Task: estimate the r2SCAN+U+rVV10 result for monoclinic Cu₂PtF₆ (C2/c).
Answer: volume 12.3 Å³ per atom

Task: estimate the PBEsol result for ScKSe2 (R3m).
Answer: volume 27.8 Å³ per atom

Q: What does r²SCAN give for orthorhombic Ta₃N₄ (Amm2)?
A: The volume is 10.4 Å³ per atom.

Q: What does r²SCAN give for K6MgCl8 (Fm-3m)?
A: The volume is 31.7 Å³ per atom.

Q: What does r2SCAN+SOC give for TiCu3S4 (P-43m)?
A: The volume is 20.1 Å³ per atom.

Task: estimate the r²SCAN result for monoclinic NaLi₃Ti₂O₆ (C2/m).
Answer: volume 9.4 Å³ per atom

Q: What does PBEsol give for NaLaIn2I6 (R3) (-1.5% uniaxial strain along [0001])?
A: The volume is 42.8 Å³ per atom.

Task: estimate the OFR2 result for tetragonal YZrPb (P4/nmm).
Answer: volume 26.2 Å³ per atom

Q: What does PET-MAD-S 1.6 (machine-learned potential) give for rhombohedral MgPb₃S₂Se₂ (R3m)?
A: The volume is 25.8 Å³ per atom.

When Ca2CuO3 (Immm) is measured, the volume is 12.56 Å³/atom (diffraction).
Task: estimate the BEEF-vdW result for Ca2CuO3 (Immm).
Answer: volume 13.1 Å³ per atom

Task: estimate the PBEsol result for D022 NbAl₃ (+2% biaxial strain in the (110) plane).
Answer: volume 16.2 Å³ per atom

Task: estimate the HSE06 result for NaBaTeF (P4/nmm).
Answer: volume 27.6 Å³ per atom